SG4 gives the Ir-Ru compound IrRu6 in R-3m an average volume per atom of 13.5 Å³ per atom.
DFT-HSE06 gives Cs3Au2Cl3IBr in I-4m2 an average volume per atom of 39.0 Å³ per atom.
PET-OMat-S (machine-learned potential) predicts that the Sm-Fe-Sn compound SmFeSn in P4/nmm has an average volume per atom of 23.1 Å³ per atom.
DFT-r2SCAN gives the strontium aluminum silicide SrAlSi in P6_3/mmc an average volume per atom of 24.9 Å³ per atom.
DFT-r2SCAN gives the hafnium iridium nitride Hf6IrN4 in Cmcm an average volume per atom of 13.7 Å³ per atom.
DFT-PBEsol gives Ba3Sn5 in Cmcm an average volume per atom of 33.7 Å³ per atom. When it is measured, the volume is 34.51 Å³/atom (diffraction).
DFT-PBE gives CsLiSO4 in Pnma an average volume per atom of 17.1 Å³ per atom. When it is measured, the volume is 16.19 Å³/atom (diffraction).
r2SCAN+rVV10 predicts that FeGeAsO in P4/nmm has an average volume per atom of 18.8 Å³ per atom.
DFT-r2SCAN predicts that the V-Mn-Fe compound V3MnFe2 in P4/mmm has an average volume per atom of 13.1 Å³ per atom.
DFT-PBEsol predicts that the Ni-Cu-In compound NiCuIn in Amm2 has an average volume per atom of 15.8 Å³ per atom.
DFT-HSE06 predicts that the Ru-Al compound Ru2Al3 in I4/mmm has an average volume per atom of 13.4 Å³ per atom.
DFT-r2SCAN predicts that Sc3InO6 in Pcca has an average volume per atom of 12.2 Å³ per atom.
DFT-PBEsol predicts that ordered AgAl0.5Ga0.5O2 in R-3m has an average volume per atom of 11.4 Å³ per atom.
DFT-PBEsol gives the Ti-Au-Be compound Ti2AuBe2 in P4/mbm an average volume per atom of 12.9 Å³ per atom.
r2SCAN+U gives the strontium cobalt neptunium oxide Sr2CoNpO6 in P2_1/c an average volume per atom of 13.6 Å³ per atom.
DFT-r2SCAN predicts that TaNb3Ni12 in Immm has an average volume per atom of 12.0 Å³ per atom.